{"compound": "CaCmV2O6", "space_group": "Pc", "method": "r²SCAN+U", "ΔHf [eV atom⁻¹]": -3.05}
{"compound": "brucite (H2MgO2)", "method": "PET-MAD (a learned potential that was trained on r²SCAN), at its own relaxed structure and not DFT's", "ΔHf [eV atom⁻¹]": -1.88, "experiment": "formation enthalpy = -924.3 kJ/mol (at 298 K)"}
{"compound": "BiNaSe8W2", "space_group": "#12", "method": "PBEsol", "ΔHf [eV atom⁻¹]": -0.25}
{"compound": "HfCu", "space_group": "P4mm", "method": "r2SCAN", "ΔHf [eV atom⁻¹]": -0.13}
{"compound": "Br8CsH2Mo", "space_group": "#2", "method": "r²SCAN+U+rVV10", "ΔHf [eV atom⁻¹]": -0.69}
{"compound": "inverse Heusler CoFe2Ge", "method": "PBEsol", "ΔHf [eV atom⁻¹]": -0.21}
{"compound": "CaRhAl", "space_group": "Pnma", "method": "r2SCAN", "ΔHf [eV atom⁻¹]": -0.70}
{"compound": "BGaMgSSe2Te", "space_group": "#1", "method": "PBEsol", "ΔHf [eV atom⁻¹]": -0.53}
{"compound": "Zn3MoO6", "space_group": "Pna21", "method": "r²SCAN+rVV10", "ΔHf [eV atom⁻¹]": -1.83}
{"compound": "MnFe2Ru", "space_group": "F-43m", "method": "r2SCAN", "ΔHf [eV atom⁻¹]": 0.06}
{"compound": "CuHfMgZn", "space_group": "#216", "method": "r2SCAN", "ΔHf [eV atom⁻¹]": -0.16}
{"compound": "FeKO2", "space_group": "#61", "method": "vdW-DF-cx", "ΔHf [eV atom⁻¹]": -1.60, "experiment": "formation enthalpy = -691 kJ/mol (298 K, thermochemical tables)"}
{"compound": "Ag2Au6BiSb", "space_group": "#5", "method": "OFR2", "remark": "doubtful: it includes the strain energy of another functional's geometry", "ΔHf [eV atom⁻¹]": 0.05}
{"compound": "BaAgGaSn2", "space_group": "I-4m2", "method": "SCAN+rVV10", "remark": "doubtful: it includes the strain energy of another functional's geometry", "ΔHf [eV atom⁻¹]": -0.48}
{"compound": "Hf2Ru", "space_group": "#123", "method": "LDA+SOC", "remark": "doubtful: it includes the strain energy of another functional's geometry", "ΔHf [eV atom⁻¹]": -0.50}
{"compound": "BiGe2S2SbTe3", "space_group": "#8", "method": "r²SCAN+rVV10", "remark": "doubtful: it includes the strain energy of another functional's geometry", "ΔHf [eV atom⁻¹]": -0.13}